Simulation summary

Formula & Space group & Functional & Result & lab value \\
\hline
cubic Laves phase LuCo$_2$ & - & DFT-r2SCAN & saturation magnetization 0.58 T; electron spin polarisation at ε$_F$ -69 % & - \\
intermetallic Fe$_3$Pt$_7$ & C2/m & DFT-r2SCAN & saturation magnetization 0.98 T; electron spin polarisation at ε$_F$ -27 % & - \\
V$_4$Fe$_2$N (vanadium iron nitride) & Fd$\bar{3}$m & DFT-r2SCAN & saturation magnetization 0.62 T; electron spin polarisation at ε$_F$ 37 % & - \\
intermetallic Ba$_{11}$Bi$_{10}$ & I4/mmm & r2SCAN+rVV10 & saturation magnetization 0.021 T; electron spin polarisation at ε$_F$ 17 % & - \\
intermetallic SrCo$_4$Al$_8$ & I4/mmm & DFT-r2SCAN & saturation magnetization 0.27 T; electron spin polarisation at ε$_F$ -37 % & - \\
TlMgNpBr6 & P-31c & r2SCAN+U & saturation magnetization 0.14 T & - \\
intermetallic RhPd$_2$Pt$_8$ & C2/m & DFT-r2SCAN & saturation magnetization 0.33 T; electron spin polarisation at ε$_F$ -15 % & - \\
intermetallic GdNi$_2$Ir$_3$ & P6/mmm & DFT-r2SCAN & saturation magnetization 0.85 T; electron spin polarisation at ε$_F$ 1 % & - \\
KBa$_3$RhO$_6$ (potassium barium rhodium oxide) & R$\bar{3}$c & DFT-r2SCAN & saturation magnetization 0.13 T & - \\
Ba$_2$NiReO$_6$ (barium nickel rhenium oxide) & Fm$\bar{3}$m & r2SCAN+U & saturation magnetization 0.27 T; electron spin polarisation at ε$_F$ 100 % & saturation moment per atom = 0.1 μB \\
CaYNiO$_4$ (calcium yttrium nickel oxide) & I4mm & r2SCAN+U & saturation magnetization 0.14 T; electron spin polarisation at ε$_F$ 100 % & - \\
KTc(PO$_4$)$_2$ & R$\bar{3}$ & DFT-r2SCAN & saturation magnetization 0.14 T; electron spin polarisation at ε$_F$ 100 % & - \\
intermetallic TiVWAl & F$\bar{4}$3m & DFT-r2SCAN & saturation magnetization 0.024 T; electron spin polarisation at ε$_F$ -16 % & - \\
Cs$_2$CeInCl$_6$ (cesium cerium indium chloride) & Pmmn & r2SCAN+U & saturation magnetization 0.030 T & - \\
Ac5Zr2O12 & C2/m & DFT-r2SCAN & saturation magnetization 0.035 T; electron spin polarisation at ε$_F$ -93 % & - \\
intermetallic Sc$_3$CoZn$_2$ & P4/mmm & DFT-r2SCAN & saturation magnetization 0.045 T; electron spin polarisation at ε$_F$ 11 % & - \\